DFT results

Crystal	Symmetry	Theory	Result	observed
ScMnRh6	P4/mmm, #123	r2SCAN	maximum local spin magnetic moment μ_spin within a sphere 3.76 μ_B	-
MnSeO3	Pnma, #62	r2SCAN+U	maximum local spin magnetic moment μ_spin within a sphere 4.27 μ_B; average spin splitting within 1 eV below the valence band maximum 0.011 eV; mean spin splitting ⟨ΔE_s⟩ of the empty bands (lowest 1 eV) 0.036 eV; stabilization energy of the best altermagnetic state over the best competing magnetic state 2.6 meV per magnetic atom	ordered moment 4.64 μB (for Mn, 2.6 K, neutron powder diffraction)
Mg2MnWO6	R3, #146	r2SCAN+U	maximum local spin magnetic moment μ_spin within a sphere 4.10 μ_B	-
Zn2VO4	Imma, #74	r2SCAN+U	maximum local spin magnetic moment μ_spin within a sphere 0.80 μ_B; stabilization energy of the best altermagnetic state over the best competing magnetic state -0.7 meV per magnetic atom	-
SrNi2(AsO4)2·2H2O	C2/m	r2SCAN+U	maximum local spin magnetic moment μ_spin within a sphere 1.72 μ_B; stabilization energy of the best altermagnetic state over the best competing magnetic state -3.5 meV per magnetic atom	-
Zr5MnFe4	P4/mmm	r2SCAN	maximum local spin magnetic moment μ_spin within a sphere 3.67 μ_B	-
cubic perovskite KVF3	-	r2SCAN+U	maximum local spin magnetic moment μ_spin within a sphere 2.26 μ_B	-
Y6Co2Bi	Immm, #71	r2SCAN	maximum local spin magnetic moment μ_spin within a sphere 1.25 μ_B	-
V2Fe4GeSi	P4/mmm	r2SCAN	maximum local spin magnetic moment μ_spin within a sphere 1.64 μ_B; stabilization energy of the best altermagnetic state over the best competing magnetic state -78 meV per magnetic atom	-
ε-FeO(OH)	-	r2SCAN+U	maximum local spin magnetic moment μ_spin within a sphere 3.91 μ_B; average spin splitting within 1 eV below the valence band maximum 0.089 eV; mean spin splitting ⟨ΔE_s⟩ of the empty bands (lowest 1 eV) 0.015 eV; stabilization energy of the best altermagnetic state over the best competing magnetic state 38 meV per magnetic atom	FeO(OH) (α (goethite), Pnma): ordered moment 4 μB (for Fe)
C14H10CoN6O4	Cc, #9	r2SCAN+rVV10	maximum local spin magnetic moment μ_spin within a sphere 2.57 μ_B; average spin splitting within 1 eV below the valence band maximum 0.003 eV; mean spin splitting ⟨ΔE_s⟩ of the empty bands (lowest 1 eV) 0.010 eV; stabilization energy of the best altermagnetic state over the best competing magnetic state 0.0 meV per magnetic atom	-
CaFeNiGe2	I-4m2, #119	r2SCAN	maximum local spin magnetic moment μ_spin within a sphere 2.65 μ_B	-
Ca6MnN5	P63/mcm, #193	r2SCAN	maximum local spin magnetic moment μ_spin within a sphere 1.63 μ_B	-
Sr2Fe2Ge2N	C2/m, #12	r2SCAN	maximum local spin magnetic moment μ_spin within a sphere 2.49 μ_B	-
VPO4	Pnma, #62	r2SCAN+U	maximum local spin magnetic moment μ_spin within a sphere 1.52 μ_B; stabilization energy of the best altermagnetic state over the best competing magnetic state -9.7 meV per magnetic atom	VPO4 (Cmcm): ordered moment 0.8 μB (for V, at 2 K, by neutron diffraction, on a powder)
MnBr2	P-3m1, #164	r2SCAN+U+rVV10	maximum local spin magnetic moment μ_spin within a sphere 4.57 μ_B	ordered moment 5 μB (trigonal, for Mn, 1.35 K)
Fr2CrS2	Ibam, #72	r2SCAN+rVV10	maximum local spin magnetic moment μ_spin within a sphere 3.19 μ_B	-
NiRhIr2	Pmm2, #25	r2SCAN	maximum local spin magnetic moment μ_spin within a sphere 0.43 μ_B	-
MgMnZn4	F-43m, #216	r2SCAN	maximum local spin magnetic moment μ_spin within a sphere 4.12 μ_B	-
YFeCoP2	I-4m2, #119	r2SCAN	maximum local spin magnetic moment μ_spin within a sphere 1.53 μ_B	-
KCrP2Se5S2	C2, #5	r2SCAN+rVV10	maximum local spin magnetic moment μ_spin within a sphere 2.77 μ_B	-
Co4AgGa5	P4/mmm	r2SCAN	maximum local spin magnetic moment μ_spin within a sphere 0.85 μ_B	-
Pa2O2Cl5	Cmmm, #65	r2SCAN+rVV10	maximum local spin magnetic moment μ_spin within a sphere 0.39 μ_B	-
CuHg2F8	C2/m, #12	r2SCAN	maximum local spin magnetic moment μ_spin within a sphere 0.82 μ_B	-